Computed values

Formula & Symmetry & Case & Theory & Electronic heat capacity coefficient γ [mJ/(mol K²)] & experiment \\
\hline
trinickel tetraselenide (Ni3Se4) & Fd$\bar{3}$m, no. 227 & +1% biaxial strain in the (001) plane & PBEsol+DMFT & 15.806 & - \\
Au$_{3}$Co$_{2}$Ti$_{3}$ & P$\bar{6}$2m, no. 189 & at 2 GPa & PBEsol+DMFT & 19.904 & - \\
NiY & P2$_{1}$/m, no. 11 & - & PBEsol+DMFT & 4.168 & - \\
Pd$_{2}$Se$_{3}$ & R$\bar{3}$c, no. 167 & - & PBEsol+DMFT & 6.035 & - \\
Mn$_{2}$SrN$_{3}$ & Cmcm, no. 63 & - & PBEsol+DMFT & 13.842 & - \\
NiMo$_{2}$As & P2$_{1}$/m, no. 11 & - & PBEsol+DMFT & 6.564 & - \\
AlPdLu & Pnma, no. 62 & - & PBEsol+DMFT & 2.988 & - \\
RuSi$_{2}$ & P4/mmm, no. 123 & - & PBEsol+DMFT & 1.944 & - \\
MoPt2-type Pt$_{2}$V & - & - & PBEsol+DMFT & 6.198 & - \\
Fe$_{5}$Si & P$\bar{6}$2m, no. 189 & - & PBEsol+DMFT & 56.364 & - \\
HfPd2Al & P63/mmc & - & PBEsol+DMFT & 6.220 & - \\
AlCuCoRu & F$\bar{4}$3m, no. 216 & - & PBEsol+DMFT & 24.316 & - \\
C15 Co$_{2}$Zr & Fd$\bar{3}$m, no. 227 & - & PBEsol+DMFT & 13.143 & - \\
MnB4 & Pnnm & +1.5% uniaxial strain along [001] & PBEsol+DMFT & 10.490 & - \\
Co$_{2}$PdPt & Cmmm, no. 65 & - & PBEsol+DMFT & 126.48 & - \\
MoTa$_{4}$ & I4/m, no. 87 & - & PBEsol+DMFT & 13.095 & - \\
Al$_{5}$Ni$_{2}$IrRu$_{2}$ & P4mm, no. 99 & - & PBEsol+DMFT & 9.61 & - \\
Zr7Mo & P4/mmm & on the lattice of Ta7Mo & PBEsol+DMFT & 24.784 & - \\
FePrSi & P4/nmm, no. 129 & - & PBEsol+DMFT & 9.021 & - \\
SnNiLa & P4/nmm, no. 129 & - & PBEsol+DMFT & 4.395 & SnNiLa (Pnma): Sommerfeld coefficient 11.4 mJ/(mol K²) (at low temperatures, from the heat capacity) \\
ZrNi2Zn3 & P6/mmm & - & PBEsol+DMFT & 13.386 & - \\
Al$_{2}$PtNiO$_{8}$ & Pmmm, no. 47 & - & PBEsol+DMFT & 14.06 & - \\
HfWVN3 & Imm2 & - & PBEsol+DMFT & 8.532 & - \\
YCuO3 & R-3c & -0.8% biaxial strain in the (0001) plane & PBEsol+DMFT & 4.040 & - \\